{"compound": "molybdenum(V) sulfide", "space_group": "C2, No. 5", "method": "r2SCAN+rVV10", "volumetric mass density [g/cm³]": 4.15, "energy relative to competing phases [meV atom⁻¹]": 16, "cohesion energy [eV atom⁻¹]": 4.75}
{"compound": "ZnLa2BaO5", "space_group": "I4/mcm, No. 140", "method": "hybrid DFT (HSE06)", "calculated band-gap energy [eV]": 4.68, "observed": "optical gap = 4.7 eV (roughly, from a Tauc plot for an indirect gap, at an unstated temperature, by diffuse reflectance, on a powder)"}
{"compound": "Sr2Zn2O2TeSe", "space_group": "P3m1", "system": "at 300 K", "method": "DFT (r2SCAN)", "phonon thermal conductivity along the a axis [W/mK]": 5.0, "b-axis lattice thermal conductivity [W/mK]": 5.0, "lattice thermal conductivity κl in the c direction [W/mK]": 2.1}
{"compound": "CsRbSr2As2", "space_group": "P4mm", "method": "PBEsol+D3", "formation energy from the elements [eV atom⁻¹]": -0.97}
{"compound": "Au2Ni4Ge7", "space_group": "C2/m, No. 12", "method": "DFT (r2SCAN)", "electron occupation of the 3d subshell per nickel atom": 8.9, "occupied Ni 3d band centre relative to EF [eV]": -2.57, "electron occupation of the 5d subshell per gold atom": 9.6, "occupied Au 5d band centre relative to EF [eV]": -5.05, "electron occupation of the 4s subshell per germanium atom": 1.5, "occupied Ge 4s band centre relative to EF [eV]": -8.98}
{"compound": "ZnNa2S2", "space_group": "Ibam, No. 72", "method": "DFT (r2SCAN)", "electron effective mass along [001] [m₀]": 0.27, "electron effective mass along [100] [m₀]": 0.28, "electron effective mass along [010] [m₀]": 0.30}
{"compound": "Ga2RuCe", "space_group": "P21/m, No. 11", "method": "DFT (r2SCAN)", "G-modulus [GPa]": 46, "modulus of elasticity [GPa]": 122}
{"compound": "WNpCsO6", "space_group": "Imma, No. 74", "method": "r2SCAN+U", "electron occupation of the 5d subshell per tungsten atom": 2.9, "normalized first moment of the occupied W 5d projected density of states about the VBM [eV]": -5.02, "electron occupation of the 2p subshell per oxygen atom": 4.7, "normalized first moment of the occupied O 2p projected density of states about the VBM [eV]": -3.09}
{"compound": "VNiAs", "space_group": "P-62m", "method": "DFT (r2SCAN)", "remark": "metallic, and in good metals electrons carry most of the heat", "electronic thermal conductivity at 300 K from the Wiedemann–Franz law (PBEsol) [W/mK]": 9.9, "B/G": 2.03, "longitudinal speed of sound [km/s]": 5.79, "transverse elastic wave velocity vt [km/s]": 3.16, "Debye-averaged speed of sound [km/s]": 3.52, "Debye temperature [K]": 443, "κ_min [W/mK]": 1.2}
{"compound": "Al2FeB2", "space_group": "P4/mbm, No. 127", "method": "optB86b-vdW", "net magnetic moment μ [μB/atom]": 0.02}
{"compound": "CdP4", "space_group": "P21/c", "method": "DFT-PBEsol", "formation energy from the elements [eV atom⁻¹]": -0.08}
{"compound": "SrH4P2O6", "space_group": "P-1, No. 2", "method": "r2SCAN+rVV10", "one-dimensional rms displacement of Sr atoms at 298 K [Å]": 0.104, "one-dimensional rms displacement of H atoms at 298 K [Å]": 0.177, "one-dimensional rms displacement of P atoms at 298 K [Å]": 0.105, "one-dimensional rms displacement of O atoms at 298 K [Å]": 0.133}
{"compound": "Zn2MgAs2", "space_group": "P-3m1, No. 164", "method": "DFT-PBEsol", "atomic volume [Å³ per atom]": 18.7}
{"compound": "Mg3HgSe3Te", "space_group": "P3m1, No. 156", "method": "DFT-PBEsol", "bulk elastic modulus [GPa]": 44}
{"compound": "In2CdLiBr5", "space_group": "Cmc21, No. 36", "method": "r2SCAN+rVV10", "zz component of the Li electric-field-gradient tensor in its principal axis system [×10²¹ V/m²]": 0.082, "electric field gradient asymmetry η at the lithium nucleus": 0.37, "magnitude of the Li quadrupole coupling constant [MHz]": 0.079, "Li NQR frequency ν_NQR (highest line) [MHz]": 0.040, "zz component of the Cd electric-field-gradient tensor in its principal axis system [×10²¹ V/m²]": 2.05, "electric field gradient asymmetry η at the cadmium nucleus": 0.13}
{"compound": "Mg2SiTe2Se2", "space_group": "Fmm2, No. 42", "method": "r2SCAN+D4", "atomic volume [Å³ per atom]": 30.2}
{"compound": "Ga2CuCr", "space_group": "P4/mmm, No. 123", "method": "DFT (r2SCAN)", "zz component of the Cr electric-field-gradient tensor in its principal axis system [×10²¹ V/m²]": 1.54, "electric field gradient asymmetry η at the chromium nucleus": 0.80, "magnitude of the Cr quadrupole coupling constant [MHz]": 5.60, "Cr NQR frequency ν_NQR (highest line) [MHz]": 3.08, "zz component of the Cu electric-field-gradient tensor in its principal axis system [×10²¹ V/m²]": 1.46, "electric field gradient asymmetry η at the copper nucleus": 0.67}
{"compound": "SnIn4Se8", "space_group": "I-4, No. 82", "method": "G0W0 with spin-orbit coupling", "calculated band-gap energy [eV]": 1.79}
{"compound": "Ti2CoIr2CuAl2", "space_group": "P-4m2", "method": "DFT (r2SCAN)", "G-modulus [GPa]": 86.8, "modulus of elasticity [GPa]": 228, "Poisson ratio (ν)": 0.31, "volumetric mass density [g/cm³]": 9.95, "modulus of hydrostatic compression [GPa]": 200, "universal anisotropy": 1.0}
{"compound": "Zn5Au12Sr2", "space_group": "R-3m, No. 166", "method": "DFT (r2SCAN)", "Fermi-level density of states g(EF) in the presence of SOC [per eV per atom]": 0.35}
{"compound": "Sn3Te4", "space_group": "R-3m, No. 166", "method": "rev-vdW-DF2", "net magnetic moment μ [μB/atom]": 0.00}
{"compound": "AlGa2Sr", "space_group": "Pnma, No. 62", "method": "DFT (r2SCAN)", "reflectance dip wavelength [nm]": 740, "reflectance at the local minimum of the reflection spectrum [%]": 49}
{"compound": "Pt3Te2", "space_group": "C2/c", "method": "DFT (r2SCAN)", "electron occupation of the 5d subshell per platinum atom": 9.0, "occupied Pt 5d band centre relative to EF [eV]": -3.42, "electron occupation of the 5s subshell per tellurium atom": 1.8, "occupied Te 5s band centre relative to EF [eV]": -12.37, "electron occupation of the 5p subshell per tellurium atom": 4.0, "occupied Te 5p band centre relative to EF [eV]": -4.74}
{"compound": "V2SiO5", "space_group": "Fddd, No. 70", "method": "r2SCAN+U", "constant-volume specific heat (Cv, 298 K) [J/g·K]": 0.650}